Crystal; Space group; System; Functional; Result; expt.
Ra2ZrSe4; Pnma, #62; -; derived from perturbation theory for the dielectric response (r²SCAN); "highest principal index of refraction 2.35; maximum principal-axis Born charge Z* for Zr 3.00 e"; -
CuMn4Ge3O12; P1; -; DFT-r2SCAN; volume per atom 10.2 Å³ per atom; -
Y5Ni2Bi; I4/mcm, #140; -; DFT-r2SCAN; volume per atom 25.0 Å³ per atom; -
ScAuGe; P6_3mc, #186; -; DFT-PBEsol; formation energy per atom -0.80 eV/atom; -
CuI; -; sheet, two layers, turned 180°, I over I; PBE+D3(BJ); binding energy per unit area between the two layers 0.219 J m-2; -
Mg2CoH5; I4mm; -; DD-r²SCANH; calculated band gap 1.20 eV; Mg2CoH5 (P4/nmm): band gap = 2.0 eV (empty Mg p-states to valence band edge, X-ray absorption and emission)
CuScSeS; C2/m, #12; -; DFT-HSE06; volume per atom 19.9 Å³ per atom; -
CdSe(100); Fm-3m, #225; -; DFT-r2SCAN; E_surf 0.33 J m-2; -
BaSnF6; P2/m, #10; -; DFT-r2SCAN; calculated direct band gap 1.886 eV; -
half-Heusler ScNiSb; F-43m, #216; -; PET-OMat-S (machine-learned potential); "average lattice thermal conductivity at 300 K 12.39 W/(m K); isotopically pure lattice thermal conductivity κ_pure at 300 K, averaged over x, y and z 12.76 W/(m K)"; thermal conductivity = 8.1 W/(m K) (295 K, measured total)
rhombohedral AgBiSe2; -; -; DFT-PBE; "ρ_calc 7.80 g/cm3; energy relative to the most stable decomposition products 15 meV atom⁻¹; cohesive energy per atom 2.84 eV/atom"; AgBiSe2 (room-temperature phase, hexagonal, P-3m1): density = 7.94 g/cm³ (298 K, X-ray)
SrTeO3; P21/c; -; DFT-r2SCAN; magnetic moment 0.00 μB/atom; -
InP; -; (111)-plane biaxial strain: +1.5%; PBEsol on HSE06 bands + spin-orbit coupling; "directionally averaged electron mobility at 300 K 3945 cm²/Vs; directionally averaged electron mobility in the plane of the applied strain at T = 300 K 3987 cm²/Vs; μe at 300 K (⊥ strained plane) 3863 cm²/Vs; directionally averaged hole mobility at 300 K 289.8 cm²/Vs; mean in-plane hole mobility at 300 K (plane of strain) 113.7 cm²/Vs; out-of-plane hole mobility at 300 K (normal to the strain plane) 642.0 cm²/Vs"; unstrained InP (F-43m): electron mobility = 5400 cm²/(V s) (300 K, handbook's upper value for pure samples), hole mobility = 150 cm²/(V s) (low-field)
RbBr3; R-3m, #166; -; HSE06, on the structure from r²SCAN, of the electrons alone, at long wavelengths; "refractive index n (HSE06) 1.883; HSE06 birefringence 0.756"; -
zinc-blende ZnSe; F-43m; -2% uniaxial strain along [111]; DFT-PBEsol; volume per atom 22.1 Å³ per atom; unstrained ZnSe (F-43m): volume = 22.55 Å³/atom (diffraction)
B1 PbTe; -; -; DFT-PBE; volume per atom 35.3 Å³ per atom; volume = 33.90 Å³/atom (diffraction)